First-principles data

* trigonal CsKAg₂Te₂ in P-3m1, No. 164, temperature: 300, bands: hse06, carriers: holes, doping: 19: strained cells' stresses (r2SCAN+rVV10) AMSET input longitudinal modulus 50 GPa
* orthorhombic Mn₂ScO₄ in Imma, No. 74: r²SCAN volumetric mass density 4.47 g cm⁻³, energy above the convex hull of competing phases 41 meV per atom, cohesive energy per atom 5.77 eV/atom
* monoclinic Ba₆Rh₂Au in C2/m, No. 12: r²SCAN avg. Bader charge (Ba) 0.89 e, avg. Bader charge (Rh) -1.82 e, avg. Bader charge (Au) -1.69 e
* orthorhombic SrIr₂B₂(001) surface in Fddd, No. 70, outermost layer Ir, subsurface SrB₂: r²SCAN half the trace of the surface stress tensor (tensile positive) 0.7 N/m
* hexagonal SrCoO₃: r2SCAN+U magnetisation μ0M 0.20 T [measured: SrCoO3 (cubic perovskite, Pm-3m): saturation moment per atom 0.5 μB]
* rhombohedral Y₈SiTe₄S₃ in R-3m, No. 166: r2SCAN+rVV10 shear modulus of elasticity 48.0 GPa, Young modulus 119 GPa, Poisson's ratio 0.24, volumetric mass density 5.51 g cm⁻³, modulus of hydrostatic compression 77.1 GPa, universal anisotropy index A^U 1.0
* tetragonal Ta₃Cu₅ in P4/mmm, No. 123, +2.4% (001) biaxial strain: MACE-MPA-0 (machine-learned potential) volume per atom 14.5 Å^3/atom
* tetragonal U₂Tc₃Si₅ in P4/mnc, No. 128: r²SCAN total magnetic moment per atom 0.00 Bohr magnetons per atom
* tetragonal CrFeAl in I4mm, No. 107: r²SCAN D(EF) 0.67 per eV per atom
* Cu2Ga2Te3Se in C2, holes: r2SCAN + spin-orbit coupling (remark: The undoped crystal's own electrons and holes change the coefficient by 10 μV/K or more up to 10¹⁹ per cm³ at 900 K, and the second set's often at heavier doping and lower temperature too. Those values hang on the gap, and on giving electrons and holes the same relaxation time. r2SCAN usually makes a gap too narrow. HSE06 gives these bands a gap of 1.19 eV) highest power factor normalised by the relaxation time at 300 K 6.0 ×10¹⁰ W/(m K² s), highest power factor normalised by the relaxation time at 600 K 23 ×10¹⁰ W/(m K² s), highest power factor normalised by the relaxation time at 900 K 45 ×10¹⁰ W/(m K² s)
* K2Hf3O6(O2) in P21/m: r2SCAN0 static dielectric constant κ 8.2
* monoclinic Mn₂TiS₄ in C2/m, No. 12: r²SCAN (remark: doubtful; without LO-TO splitting) highest optical phonon frequency at Γ 347 cm⁻¹
* monoclinic CsNbS₆ in Cc, No. 9: r2SCAN+rVV10 shifted to the HSE06 gap long-wavelength index of refraction 2.41, ε∞ 5.79, index of refraction at 589 nm 2.59, optical anisotropy Δn in the long-wavelength limit 0.221, Δn(589 nm) 0.275, direct absorption onset at α = 1 μm⁻¹ 2.75 eV
* Fm-3m Co₂MnGe (110)/Pnma LaInO₃ (100) interface: r2SCAN+rVV10 minimum distance across the interface d_min 1.94 Å, interface dipole potential step ΔV 1.12 eV
* Au3GeSb in C2/m: r²SCAN absorption cross section per unit volume of a small sphere in water from 400 to 700 nm 14 μm²/μm³, absorption cross section per unit volume of a small sphere in water from 700 to 1350 nm 3.9 μm²/μm³
* RbAcSiO4 in P21/m: r²SCAN electron band mass 0.46 m0
* monoclinic BiMgVO₅ in P2₁/c, No. 14, vanadium-site Si: r2SCAN with HSE06 band edges (remark: further charges may be stable) spectral width of the emission at T = 300 K (e⁻ capture, initial q = 0) 0.70 eV
* orthorhombic Zr₃IrGa₃ in Cmcm, No. 63: r²SCAN Zr 4d partial density of states at the Fermi level per eV per Zr atom 0.87, Ir 5d partial density of states at the Fermi level per eV per Ir atom 0.50, Ga 4s partial density of states at the Fermi level per eV per Ga atom 0.015, Ga 4p partial density of states at the Fermi level per eV per Ga atom 0.18
* trigonal CsScVI₆ in P312, No. 149: r2SCAN+U+rVV10 avg. Bader charge (Cs) 0.85 e, avg. Bader charge (Sc) 1.82 e, avg. Bader charge (V) 1.24 e, avg. Bader charge (I) -0.65 e
* tetragonal BaWO₄(001) surface: r²SCAN valence band maximum below the vacuum level 7.20 eV
* monoclinic MoAg in P2₁/m, No. 11: GGA-PBEsol (remark: without LO-TO splitting) highest optical phonon frequency at Γ 229 cm⁻¹
* monoclinic GdNi₂O₄ in C2/c, No. 15: r2SCAN+U volume per atom 11.1 Å^3/atom
* delta-U₂Ti(11-22) surface: r²SCAN WF 3.70 eV
* rhombohedral WMnFe in R-3m, No. 166: r²SCAN volume per atom 12.7 Å^3/atom
* Cs2Ca2AsP in P4mm: r²SCAN lowest zone-center optical phonon frequency (negative if imaginary) 46.18 cm⁻¹, average lattice thermal conductivity at 300 K 1.446 W/mK, phonon thermal conductivity perpendicular to the c-axis at 300 K 1.805 W/mK, phonon thermal conductivity along the c-axis at 300 K 0.730 W/mK, directionally averaged lattice thermal conductivity at 300 K without isotope scattering 1.462 W/mK
* tetragonal Ba₂Pt₃AuSi₄ in P-4m2, No. 115: r²SCAN avg. Bader charge (Ba) 1.27 e, avg. Bader charge (Pt) -1.33 e, avg. Bader charge (Au) -0.80 e, avg. Bader charge (Si) 0.56 e
* monoclinic CaLa₄Co in P2₁/m, No. 11: r²SCAN mean Ca Bader volume 25.6 Å^3, mean La Bader volume 39.4 Å^3, mean Co Bader volume 24.5 Å^3
* orthorhombic BiCuSCl₂ in Cmcm, No. 63: r2SCAN + spin-orbit coupling (remark: The undoped crystal's own electrons and holes change the coefficient by 10 μV/K or more up to 10¹⁹ per cm³ at 600 K and up to 10²⁰ at 900 K, and the second set's often at heavier doping and lower temperature too. Those values, of which some even have their sign reversed, hang on the gap, and on giving electrons and holes the same relaxation time. r2SCAN usually makes a gap too narrow. HSE06 gives these bands a gap of 1.26 eV) σa/τ (undoped, 300 K) 0.0012 ×10¹⁸ per Ω m s, σa/τ (undoped, 600 K) 0.28 ×10¹⁸ per Ω m s, σa/τ (undoped, 900 K) 2.0 ×10¹⁸ per Ω m s, undoped electrical conductivity over relaxation time along the b axis at 300 K 0.00024 ×10¹⁸ per Ω m s, undoped electrical conductivity over relaxation time along the b axis at 600 K 0.045 ×10¹⁸ per Ω m s, undoped electrical conductivity over relaxation time along the b axis at 900 K 0.30 ×10¹⁸ per Ω m s
* Fe₂PbO₄ spinel: r²SCAN (remark: not the ground state; doubtful: two programs disagree under PBEsol) mean density of states in a window of roughly ±0.4 eV centred on EF 0.275 states/eV per atom
* tetragonal BaZn₂N₂ in I4₁/amd, No. 141: HSE calculated bandgap energy 1.89 eV
* rhombohedral Sc₄CoZnAlGa in R3m, No. 160: MVS calculated bandgap energy 0.00 eV
* tetragonal Ag₅Zn₄Sn in P4/mmm, No. 123: r²SCAN CIE 1976 lightness 90, CIELAB red-green coordinate a* 1, b* (CIELAB color) 2, C*ab 2